Simulation summary

Sr₃SiO₅ (tristrontium silicate) (P4/ncc, No. 130), at 600 K / DFT-r2SCAN / Λ_median of heat-carrying phonons 1.9 nm / median phonon group velocity (heat-carrying modes) 2.3 km/s / median relaxation time of heat-carrying phonons 1.0 ps
Mg4PdBi (C2/c) / DFT-r2SCAN / Fermi-level density of states g(EF) in the presence of SOC 0.31 per eV per atom
CdBeSSe (Pmn21), +1.6% biaxial strain in the (001) plane / DD-r2SCANH / theoretical energy band gap 3.5 eV
Dy₂ZnS₄ (Pnma, No. 62) / DFT-r2SCAN (remark: 4f levels left out) / theoretical energy band gap 2.7 eV; vs lab value: Dy2ZnS4 (orthorhombic): band gap 3.1 eV
SrCaMgAsP (Cmc2₁, No. 36), at 300 K / r2SCAN+rVV10 / a-axis phonon thermal conductivity κph 4.6 W/mK / lattice thermal conductivity along [010] 2.7 W/mK / κ_lat (c axis) 2.9 W/mK
Sc2CrNi9 (P4/mmm), +1.5% uniaxial strain along [001] / PET-OMat-S (machine-learned potential) / E(ε) − E(0) 1.186 meV/atom / applied uniaxial stress (σ > 0 for tension) 2.146 GPa
KMnTiCl₆ (C2/c, No. 15) / r2SCAN+U+rVV10 / average volume per atom 27 Å^3/atom
F-43m InAs(100) on F-43m InP(100), fit 2 / r2SCAN+rVV10 / valence-band offset (film minus the substrate) 0.32 eV
CaPtGa₃ (Cmcm, No. 63) / DFT-r2SCAN / ħω_p (intraband, unscreened) 4.32 eV / lowest bare plasma energy over all polarisations 3.88 eV / lowest-energy plasmon 13.31 eV / −Re(ε)/Im(ε) at a wavelength of 633 nm 0.11 / solar energy absorption of an opaque layer 40 % / visible light transmittance of a 10 nm film 23 %
Te₄O₉ (R-3, No. 148) / r2SCAN+rVV10 / average volume per atom 14 Å^3/atom; vs lab value: volume 13.97 Å³/atom (diffraction)
orthorhombic La₃TaO₇(110)/hexagonal CaIn₂P₂(0001) junction / r2SCAN+rVV10 / work of separation 0.91 J/m2 / d_min (film–substrate) 2.03 Å / interface dipole -0.84 eV
MnCo₂Al, slab cut parallel to the (110) plane, about 10 Å thick / DFT-HSE06 / theoretical energy band gap 0.0 eV
melt-quenched amorphous Te₀.₆Ge₀.₂In₀.₂ / r2SCAN+rVV10 (remark: a learned potential made the glass) / mean Born charge of Ge 2.19 e / mean Born charge of In 2.96 e / mean Born charge of Te -1.72 e
Eu(ClO₄)₃ (europium perchlorate) (P6₃/m, No. 176), (10-10) surface, a half layer of O termination above a half layer of O and Cl / DFT-r2SCAN / local moment on the europium atoms nearest the surface 6.11 μ_B
Mg24Zr5 (I-43m) / DFT-r2SCAN / D(EF) 0.48 per eV per atom
Ni₇Ru (Fm-3m, No. 225), Heᵢ center / OFR2 (remark: in a cell of 16 atoms) / E_bind (single He interstitial) -4.44 eV / excess volume of the cell with one added He atom over the pristine cell 8.2 Å^3
Sb4As2TeS3 (Cm), -1.6% uniaxial strain along [010] / HSE06+D3 / theoretical direct gap Eg,dir 0.595 eV / E(ε) − E(0) 1.556 meV/atom / applied uniaxial stress (σ > 0 for tension) -1.188 GPa
Li₄CuWO₆ (C2, No. 5) / DFT-r2SCAN / conduction-band density-of-states effective mass 12 m_0 / effective density of states at the conduction band edge at 300 K 1.1e+21 cm⁻³ / energy separation to the next conduction band of the same spin 1.13 eV / effective mass (holes) 18 m_0 / hole density-of-states effective mass 16 m_0 / effective density of states at the valence band edge at 300 K 1.7e+21 cm⁻³
ScZrSnN (P6₃mc, No. 186) / mBEEF (remark: doubtful: it includes the strain energy of another functional's geometry) / formation energy -1.3 eV per atom
Cd₂₇Be₆Ga₂S₃₅ (001) (P1, No. 1) / DFT-r2SCAN / specific surface energy 0.6 J/m2
Sr3CaS4 (Cmmm) / r2SCAN+rVV10 / E above hull 14 meV/atom / cohesive energy 5.02 eV per atom / crystallographic density Dx 3.42 g/cc
VFe₂Ni (P4/mmm, No. 123), at 2.5 GPa / AM05 (remark: doubtful) / magnetic moment per atom 0.6 Bohr magnetons per atom
MgCd₂ZnTe₄ (I-4, No. 82), electron transport / HSE06 with spin–orbit coupling / maximum power factor divided by relaxation time at 300 K 1.4 ×10¹⁰ W/(m K² s) / maximum power factor divided by relaxation time at 600 K 3.9 ×10¹⁰ W/(m K² s) / maximum power factor divided by relaxation time at 900 K 11 ×10¹⁰ W/(m K² s)
MgHg2S3 (Cmc21), Hg on S's site, site 8b at 0.16 0.33 0.88, in the growth that favours it most / r2SCAN+rVV10 with HSE06 band edges (remark: further charges may be stable) / formation energy in the +2 charge state with the Fermi level at the valence band maximum -0.93 eV / formation energy in the 0 charge state with the Fermi level at the valence band maximum 2.13 eV / formation energy in the -1 charge state with the Fermi level at the valence band maximum 4.25 eV / formation energy in the -2 charge state with the Fermi level at the valence band maximum 6.07 eV